Simulation summary

Ba5 In4 S7 Te4 in Imm2, using the r2SCAN-rVV10 relaxed structure by HSE06 → calculated band gap 2.04 eV; vs experimental value: band gap 2.13 eV (optical absorption edge)
Ir3 Ni1 Pd2 Sc6 in Cmmm by HSE06 → calculated band gap 0.00 eV
Cl5 Cr1 F1 W1 in P1 by HSE06 (remark: not the ground state; doubtful) → calculated band gap 0.41 eV
gray Se, (10-10) plane strained biaxially by -0.75% by HSE06+D3 → calculated band gap 2.18 eV; vs experimental value: unstrained Se (P3121): band gap 1.75 eV (300 K)
Au1 O3 V1 in Pbcm by HSE06 → calculated band gap 1.04 eV
Br6 Mg1 Tl1 U1 in P-31c by HSE06 → calculated band gap 2.91 eV
Ag1 Lu1 Te2 in P3m1 by r2SCANh → calculated band gap 1.95 eV
Ce1 Pb1 Rb2 Se4 in P2/m by HSE06 → calculated band gap 1.22 eV
C2 N2 Te1 in Cmce by mTASK → calculated band gap 4.22 eV
Ba2 La1 O6 Th1 in P2_1/c by HSE06 → calculated band gap 0.00 eV
Ta5Cr in P4/mmm by HSEsol → calculated band gap 0.00 eV
Au2 Mg1 Se2 Si1 Te2 in C2 by HSE06 → calculated band gap 2.07 eV
Ba2 Ir1 Mg1 O6 in Fm-3m by GW (G₀W₀@r2SCAN) → calculated band gap 1.38 eV
Mn in Fm-3m, at 10 GPa by LDA → calculated band gap 0.00 eV; vs experimental value: Mn (P4132) at ambient pressure: band gap 0 eV (a metal, no gap)
orthorhombic LuFeO3 in Pnma by PBE0 → calculated band gap 4.46 eV; vs experimental value: optical gap 2.06 eV (taking the gap as direct, at an unstated temperature, from a Tauc plot of absorbance, on a powder)
BaAg2GaGe in I4mm by HSE06 → calculated band gap 0.00 eV